Calculated properties

[SCAN] TaMoSe2Te2 (P3m1), Te_Se^{0} center (next to 3 Mo), 24-atom simulation cell: N(E) within ~0.4 eV of E_F = 0.439 states/eV per atom
[PW91] FeCo3PdNi3 (P-4m2): N(E) within ~0.4 eV of E_F = 1.132 states/eV per atom, spin polarization near the Fermi level = -54.06 %, largest local spin magnetic moment μ_spin = 2.610 Bohr magnetons
[PBEsol] YBa2Cu3O7 (Pmmm), In substituting for Cu (5-fold site), 8.33% In: N(E) within ~0.4 eV of E_F = 0.239 states/eV per atom
[r²SCAN] cubic TaC: N(E) within ~0.4 eV of E_F = 0.302 states/eV per atom, direction-averaged Drude plasma frequency = 8.433 eV, ρ × λ (directional average) = 7.005 10⁻¹⁶ Ω m²; vs observed: plasma energy 7.9 eV (fit to optical phase data)
[PBE] W2Ta (P-3m1), Nb_Ta center, substituted fraction x = 1/9: N(E) within ~0.4 eV of E_F = 0.470 states/eV per atom
[PBEsol] PdIr2Si3 (P4mm): N(E) within ~0.4 eV of E_F = 0.482 states/eV per atom
[PBEsol] L12 AgAu3 (Pm-3m): N(E) within ~0.4 eV of E_F = 0.271 states/eV per atom, G_H = 30.33 GPa, Hill Young's modulus E_H = 85.61 GPa, maximum phonon frequency at Γ (simulation cell) = 160.1 cm-1, enthalpy of mixing ΔH_mix with respect to pure Fm-3m gold and Fm-3m silver = -47.45 meV atom⁻¹, Hill-averaged Poisson ratio = 0.411
[PBE+D3(BJ)] Zr4S5Se3 (Pm), using the Pt4S5Se3 cell parameters: N(E) within ~0.4 eV of E_F = 0.271 states/eV per atom
[PBE] PdNiSeTe (P3m1): N(E) within ~0.4 eV of E_F = 0.620 states/eV per atom
[vdW-DF-C09] HfTaSi (Fmmm), Nb_Ta center, 12.5% Nb-doped: N(E) within ~0.4 eV of E_F = 0.535 states/eV per atom
[optB88-vdW] SnSi2Ge3 (P3m1), Ge_Si^{0} center (site 1 of 2), 24-atom simulation cell: N(E) within ~0.4 eV of E_F = 0.084 states/eV per atom
[PBE] IrPt3 (Pm-3m): N(E) within ~0.4 eV of E_F = 1.483 states/eV per atom, direction-averaged Drude plasma frequency = 7.861 eV, ρ × λ (directional average) = 4.242 10⁻¹⁶ Ω m², enthalpy of mixing ΔH_mix with respect to pure Fm-3m platinum and Fm-3m iridium = 78.67 meV atom⁻¹
[LDA] ZrTiSe4 (P2/m): N(E) within ~0.4 eV of E_F = 0.275 states/eV per atom
[PBEsol] Ti2CN (R-3m), O_C center, substituted fraction x = 1/7: N(E) within ~0.4 eV of E_F = 0.325 states/eV per atom
[optB88-vdW] HfAl3B8 (P6/mmm): N(E) within ~0.4 eV of E_F = 0.153 states/eV per atom
[rSCAN] MoRu3Cu2 (P-6m2): N(E) within ~0.4 eV of E_F = 1.048 states/eV per atom